Q: What does r²SCAN give for YRh4Si2 in Pnma?
A: The volume is 14.8 Å³ per atom.

Q: What does r²SCAN+rVV10 give for C18H14F4I2N4 in C2/m?
A: The volume is 10.7 Å³ per atom.
As measured, C18H14F4I2N4 (C2/m) has a volume of 11.67 Å³/atom (296 K, diffraction).